We ran MS-B86bl on Mn3Si (space group Pm-3n) (spins alternating (111) planes) (remark: doubtful: it includes the strain energy of another functional's geometry) and found that its energy referenced to the solution from a ferromagnetic initial guess is -70.70 meV per Mn atom.

When Ba<sub>2</sub>TiO<sub>4</sub> (space group P6<sub>2</sub>22) is calculated with r2SCAN, the lattice mismatch strain on Si(111) (best symmetry-preserving match) is 0.5 %, the minimum matching area on Si(111) within 2% lattice mismatch is 39 Å², the ε<sub>misfit</sub> for the best simple lattice match to Si(111) without symmetry breaking is 0.5 % and the strain ε at the optimal simple lattice match with Si(111) is 0.5 %.

When Li<sub>2</sub>Cr<sub>2</sub>O<sub>7</sub> (space group Fdd2) is calculated with r²SCAN+rVV10, the density is 2.83 g/cm3, the signed distance to the hull of all other phases (positive above) is 12 meV atom⁻¹ and the cohesive energy of the solid is 4.78 eV/atom.

We ran r2SCAN on GaAl<sub>2</sub> (space group Fddd) and found that its maximum ρλ over the transport axes is 6.69 ×10⁻¹⁶ Ω m².

When perovskite SrVO<sub>3</sub> (+0.5% uniaxial strain along [110]) is calculated with CHGNet 0.3.0 (machine-learned potential), the V/N is 11.9 Å³/atom. Experiment gives unstrained SrVO3 (Pm-3m) a volume of 11.33 Å³/atom (diffraction).

We ran r2SCAN on Y<sub>11</sub>Ru<sub>4</sub>In<sub>9</sub> (space group Cmmm) and found that its ruthenium electric field gradient (V<sub>zz</sub>) is 6.21 ×10²¹ V/m², its η of the EFG at Ru is 0.63, its absolute value of the nuclear quadrupole coupling constant of ruthenium is 69.1 MHz and its Ru NQR frequency ν<sub>NQR</sub> (highest line) is 19.4 MHz.

We ran r2SCAN on La<sub>5</sub>Ru<sub>3</sub>In<sub>2</sub> (space group I2<sub>1</sub>3) and found that its ΔH<sub>f</sub> is -0.46 eV/atom.

We ran r2SCAN on Ca<sub>2</sub>CuAu<sub>3</sub>Ga<sub>4</sub> (space group P-4m2) and found that its small-sphere absorption in water over the 400–700 nm range is 26 μm²/μm³ and its small-sphere absorption in water over the 700–1350 nm range is 4.7 μm²/μm³.

We ran PBEsol on WIr<sub>2</sub>Co (space group I4/mmm) and found that its min. optical phonon freq. at Γ (imag. as negative) is 136.4 cm⁻¹.

When MgZr<sub>3</sub>Co<sub>2</sub> (space group P4/mmm) is calculated with r2SCAN, the DOS(E<sub>F</sub>) is 0.55 per eV per atom.

We ran r²SCAN + SOC on Mo<sub>2</sub>CrIr<sub>5</sub> (space group Amm2) and found that its magnetocrystalline anisotropy energy is 1.2 meV per magnetic atom.

We ran r2SCAN on Cs<sub>2</sub>MgSnTe<sub>4</sub> (space group I-42m) and found that its incompressibility is 16 GPa.

When the Al–V exchange defect in AlV<sub>3</sub>O<sub>9</sub> (space group C2/c) (charge: 0) is calculated with r2SCAN, the close anti-site pair energy is 1.82 eV.

When monoclinic Cl8 Co2 Rh1 (space group C2/m) is calculated with HSE06, the theoretical electronic band gap is 0.56 eV.

When N on O's site in LaGaOS2 (space group Pbcm) is calculated with r²SCAN with HSE06 band edges (remark: further charges may be stable), the ZPL position for electron capture by a center of charge 0 is 2.55 eV, the Franck–Condon shift for electron capture at charge 0 is 0.90 eV, the mean phonon energy ħω for electron capture at q = 0 is 31 meV, the lower bound on the Huang–Rhys factor S for electron capture in charge state 0 is 29.1, the classical barrier for nonradiative electron capture in the 0 charge state is 0.76 eV and the luminescence band maximum for radiative capture of an electron by the defect with charge 0 is 1.65 eV.

When Ca<sub>2</sub>Sb (space group I4/mmm) is calculated with r²SCAN+rVV10, the Ca c-axis RMS displacement at 298 K is 0.104 Å, the root-mean-square displacement of calcium perpendicular to the c axis at 298 K is 0.113 Å, the Sb c-axis RMS displacement at 298 K is 0.086 Å and the root-mean-square displacement of antimony perpendicular to the c axis at 298 K is 0.101 Å.

When Sr2Au3Ga6 (space group P-62m) is calculated with r2SCAN, the strontium 4d density of states at the Fermi energy per eV per strontium atom is 0.35, the gold 5d density of states at the Fermi energy per eV per gold atom is 0.085, the gallium 4s density of states at the Fermi energy per eV per gallium atom is 0.048 and the gallium 4p density of states at the Fermi energy per eV per gallium atom is 0.41.

When La<sub>2</sub>Pt<sub>3</sub>InSn<sub>4</sub> (space group P-4m2) is calculated with r2SCAN, the intraband plasma frequency is 4.27 eV, the RMS Fermi velocity is 6.84 ×10⁵ m/s, the resistivity–mean free path product (ρλ) is 19.7 ×10⁻¹⁶ Ω m², the minimum plasma energy ħω_p is 2.86 eV, the maximum plasma frequency is 4.82 eV and the resistivity scaling figure of merit ρλ for the best axis is 15.9 ×10⁻¹⁶ Ω m².

When Ni<sub>3</sub>Ge (space group P6<sub>3</sub>/mmc) (+2.4% uniaxial strain along [1-100]) is calculated with r2SCAN, the V/N is 11.1 Å³/atom.

When tetragonal AgGaTe<sub>2</sub>(110) covered by tetragonal NbGa<sub>3</sub>(101) is calculated with r²SCAN+rVV10 with HSE06 band edges (remark: this method failed a lab check: a barrier's change between two metals on one substrate), the n-SBH is 0.416 eV and the p-SBH is 0.642 eV.

When CaAgScS<sub>3</sub> (space group Cmcm) is calculated with r2SCAN, the scandium electric field gradient (V<sub>zz</sub>) is 2.82 ×10²¹ V/m², the η of the EFG at Sc is 0.05, the absolute value of the nuclear quadrupole coupling constant of scandium is 15.0 MHz and the Sc NQR frequency ν<sub>NQR</sub> (highest line) is 3.22 MHz.

We ran HSE06 + SOC on p-type transport in Sr<sub>3</sub>Al<sub>2</sub>Si<sub>2</sub> (space group Immm) and found that its S (300 K, doping 1e+18 cm⁻³) is -2 uV/K, its S (300 K, doping 1e+19 cm⁻³) is -2 uV/K, its S (300 K, doping 1e+20 cm⁻³) is -2 uV/K and its S (300 K, doping 1e+21 cm⁻³) is -5 uV/K.

When GeTa<sub>2</sub>O<sub>6</sub> (space group Cc) is calculated with r2SCAN, the maximum longitudinal piezoelectric modulus e is 1.55 C/m2, the effective d<sub>33</sub> along the optimum direction is 7.2 pC/N, the max. shear d coefficient is 8.7 pC/N, the magnitude of the hydrostatic piezoelectric strain constant is 6.2 pC/N, the maximum longitudinal piezoelectric voltage coefficient g<sub>33</sub>* is 18.4 mV m/N and the maximum k_t² is 2.7 %.

We ran r2SCAN on the (101) surface of DyCoGa5 (space group P4/mmm) (ending in Dy over Ga) and found that its E<sub>vac</sub> − E<sub>F</sub> is 2.92 eV.

We ran r2SCAN on Ta12W (space group R-3m) and found that its maximum ρλ over the transport axes is 27.5 ×10⁻¹⁶ Ω m².

We ran r2SCAN on La<sub>8</sub>RuRh<sub>2</sub>Ir (space group P2/m) and found that its average Bader volume of La is 31.0 Å^3, its average Bader volume of Ru is 35.8 Å^3, its average Bader volume of Rh is 36.2 Å^3 and its average Bader volume of Ir is 38.5 Å^3.

We ran r²SCAN+rVV10 on C<sub>6</sub>H<sub>6</sub>N<sub>4</sub>O<sub>2</sub> (space group P-1) and found that its ΔE<sub>hull</sub> is 176 meV atom⁻¹, its cohesive energy of the solid is 5.01 eV/atom and its density is 1.73 g/cm3.

When In<sub>4</sub>S<sub>3</sub> (space group C2/m) is calculated with HSE06, the theoretical minimum direct band gap is 1.91 eV.

We ran PBEsol on SrCaZr<sub>2</sub>O<sub>6</sub> (space group Pmn2<sub>1</sub>) and found that its V/N is 13.2 Å³/atom.

When 312 MAX phase Ti<sub>3</sub>GeC<sub>2</sub> is calculated with r2SCAN, the shear elastic modulus is 138 GPa, the E is 332 GPa, the Poisson coefficient is 0.21, the density is 5.42 g/cm3, the inverse volume compressibility is 188 GPa and the universal anisotropy index A^U is 0.00. Measurements on it find a shear modulus of 142 GPa, a Young's modulus of 323 GPa (ceramic), a Poisson's ratio of 0.19, a density of 5.55 g/cm³ and a bulk modulus of 186 GPa (300 K, ultrasonic pulse echo).

We ran r2SCAN on Ca<sub>2</sub>Ge<sub>7</sub>O<sub>16</sub> (space group P-4b2) and found that its calcium electric field gradient (V<sub>zz</sub>) is -4.67 ×10²¹ V/m², its η of the EFG at Ca is 0.50, its absolute value of the nuclear quadrupole coupling constant of calcium is 4.61 MHz and its Ca NQR frequency ν<sub>NQR</sub> (highest line) is 0.962 MHz.

We ran r²SCAN+rVV10 on C<sub>3</sub>H<sub>5</sub>N<sub>3</sub>O<sub>8</sub> (space group Cmc2<sub>1</sub>) and found that its m<sub>h</sub>* (∥ c) is 4.4 m_e.